compound, space group, theory, spin moment per Mn atom [μ_B], experiment
FeB-type MnB, Pnma, B3LYP, 2.52, -
BaMn₂As₂, I4/mmm, PBEsol, 3.08, "ordered moment = 3.88 μB (tetragonal ThCr2Si2-type, for Mn, 10 K, neutron powder diffraction)"